{"compound": "tetragonal As5Nb8Si11", "space_group": "P4mm", "method": "r2SCAN", "V/N [Å^3/atom]": 15.9}
{"compound": "alpha-plumbous oxide", "space_group": "P4/nmm", "system": "uniaxially strained by +2% along [110]", "experiment": "unstrained PbO (P4/nmm): volume = 19.83 Å³/atom (295 K, diffraction)", "method": "r²SCAN+rVV10", "V/N [Å^3/atom]": 19.9}
{"compound": "Be7Sn8BiAs16", "space_group": "I-4", "method": "r2SCAN", "V/N [Å^3/atom]": 23.5}
{"compound": "hexagonal AlC3Zr4", "space_group": "P6_3/mmc", "method": "r2SCAN", "V/N [Å^3/atom]": 15.3}
{"compound": "rhombohedral GeInSbTe4", "space_group": "R3m", "system": "under biaxial strain of +2% in the (0001) plane", "method": "r²SCAN+rVV10", "V/N [Å^3/atom]": 30.9}
{"compound": "tetragonal Ga2InPd4Sc", "space_group": "P4/mmm", "method": "r2SCAN", "V/N [Å^3/atom]": 16.0}
{"compound": "trigonal S5SeSnZr2", "space_group": "P3m1", "method": "SevenNet-0+D3(BJ) (machine-learned potential)", "V/N [Å^3/atom]": 22.0}
{"compound": "hexagonal LaNiZn", "space_group": "P-62m", "method": "r2SCAN", "V/N [Å^3/atom]": 19.7}